## Cs2Ac2HfSe6 in C2/m, No. 12
r2SCAN+rVV10 results
V/N: 37.4 Å³/atom

## SrIrNi in Imma, No. 74
r2SCAN results
lowest optical-branch frequency at the BZ center (negative for an imaginary mode): 70.41 cm-1

## amorphous InO (atomic ratio In:O = 40:60), manganese replacing indium (MnIn)
HSE06 results
remark: this method failed its lab check; a learned potential made the glass; often metastable
CTL standard deviation across sites, (0/-1), relative to E_VBM: 0.23 eV

## molybdenum(VI) oxide in Cmcm, No. 63
r2SCAN results
E_f: -2.06 eV/atom
measured: MoO3 (orthorhombic, Pnma): formation enthalpy = -745 kJ/mol, or -1.93 eV/atom (298 K)

## NaSiBO4 in P6_3, No. 173
r2SCAN results
K/G: 1.24
vl: 8.12 km s⁻¹
sound velocity vT (shear mode): 5.06 km s⁻¹
average sound velocity: 5.57 km s⁻¹
ΘD: 764 K
amorphous limit of the lattice thermal conductivity: 2.2 W/(m·K)

## antiperovskite Sr3SbN in Pm-3m
r2SCAN+rVV10 results
Bader volume averaged over Sr sites: 20.2 Å³
Bader volume averaged over Sb sites: 56.4 Å³
Bader volume averaged over N sites: 20.6 Å³

## ScCu2Ga in P6_3/mmc, No. 194
r2SCAN results
E_f: -0.40 eV/atom

## TaPdCu in P-6m2, No. 187
r2SCAN results
tantalum electric field gradient (Vzz): 2.51 ×10²¹ V/m²
quadrupole asymmetry parameter for tantalum: 0.00
magnitude of CQ(Ta): 192 MHz
highest nuclear quadrupole resonance frequency of tantalum: 41.2 MHz
palladium electric field gradient (Vzz): 2.17 ×10²¹ V/m²
quadrupole asymmetry parameter for palladium: 0.00

## ilmenite-type zinc metatitanate, aluminum replacing titanium (AlTi)
r2SCAN with HSE06 band edges results
(+1/0) charge transition level above the VBM: 0.78 eV
donor ionization energy (+1/0): 3.99 eV
acceptor ionization energy (0/-1): 0.84 eV
(0/-1) charge transition level below the CBM: 3.93 eV

## LiAg2BrCl2 in Cmc2_1, No. 36
r2SCAN+rVV10 results
E_f: -1.00 eV/atom

## RbSnGeTe3 in Cmcm
r2SCAN+rVV10 results
average Bader charge of Rb: 0.79 e
average Bader charge of Sn: 0.73 e
average Bader charge of Ge: 0.33 e
average Bader charge of Te: -0.62 e

## ScPtIn4 in Cmcm, No. 63
r2SCAN results
N(EF) with SOC: 0.26 per eV per atom

## C9H15ClN2O3 in P2_1, No. 4
r2SCAN+rVV10 results
modulus of rigidity: 4.6 GPa
E: 12.5 GPa
negative ratio of transverse to axial strain: 0.37
crystallographic density Dx: 1.40 g/cm^3
bulk modulus B: 14.8 GPa
universal anisotropy index A^U: 3.8

## CrNi9In2 in P4/mmm, No. 123
r2SCAN results
chromium electric field gradient (Vzz): 0.16 ×10²¹ V/m²
quadrupole asymmetry parameter for chromium: 0.00
magnitude of CQ(Cr): 0.574 MHz
highest nuclear quadrupole resonance frequency of chromium: 0.287 MHz
indium electric field gradient (Vzz): 0.27 ×10²¹ V/m²
quadrupole asymmetry parameter for indium: 0.00

## CsCl-type TiRu, under uniaxial strain of -0.75% in the [111] direction
r2SCAN results
V/N: 14.4 Å³/atom
measured: unstrained TiRu (Pm-3m): volume = 14.47 Å³/atom (diffraction)

## ScTi2O5 in Cc, No. 9
r2SCAN+U results
magnetic ordering (Curie) temperature: 25 K
MFA critical temperature Tc: 49 K
TCW: 49 K
magnon energy bandwidth: 47 meV
spin wave stiffness D: 50 meV Å²
exchange stiffness constant Aex: 0.22 pJ/m

## Bi4O7 in P-1, No. 2, oxygen vacancy (VO), Wyckoff position 2i (0.29, 0.05, 0.44), chemical potentials set by the decomposition products
r2SCAN with HSE06 band edges results
remark: further charges may be stable; From another starting structure this defect rearranged the whole cell, so a lower form exists, its energies are upper limits, and its levels may be wrong
formation energy in the 0 charge state with the Fermi level at the valence band maximum: 0.60 eV

## HfTa3N4 in Pm-3m, No. 221
r2SCAN results
principal plasma energy ratio ħω_p,mid/ħω_p,max: 1
solar absorptance αs (flat surface): 8 %
visible light transmittance of a film 10 nm thick: 35 %
−ε1/ε2 at 633 nm: 5.03
reflectivity R(λ = 633 nm): 93 %
reflectance contrast between polarisations at 633 nm: 0 points

## LuNiSb in F-43m, No. 216, with the lattice vectors of ScNiSb
PBEsol results
mean nearest-neighbor separation: 2.614 Å
mean Lu-site bond distance (CN = 4): 2.614 Å

## Zr2Co3Ni in R-3m, No. 166
r2SCAN results
V/N: 13.4 Å³/atom

## Sr3LaMn2W2O12 in P1, at 600 K
r2SCAN+U results
a-axis lattice thermal conductivity of a single 100 nm grain: 1.5 W/(m·K)
κL ∥ b (within one 100 nm grain): 1.4 W/(m·K)
κL along c in a single 100 nm grain: 1.6 W/(m·K)

## Fe4Co4C in I4/mmm, No. 139
r2SCAN results
largest atomic magnetic moment: 3.24 Bohr magnetons
saturation magnetic polarisation Js: 2.20 T
absolute DOS spin polarization at EF: 55 %
energy gain of the FM state over the most stable alternative spin configuration: 209 meV per magnetic atom

## A-type sesquioxide-type La2O3(0001)–Rh(001) interface
r2SCAN+rVV10 results
remark: this method failed a lab check: a work of adhesion's change between two substrates
work of separation: 1.63 J/m²
work of adhesion (limited to the metal's work of cohesion): 1.63 J/m²
contact angle: 118 deg

## rubidium hexacyanocobaltate(III) in P2_1/c, No. 14
r2SCAN results
calculated band gap Eg: 4.84 eV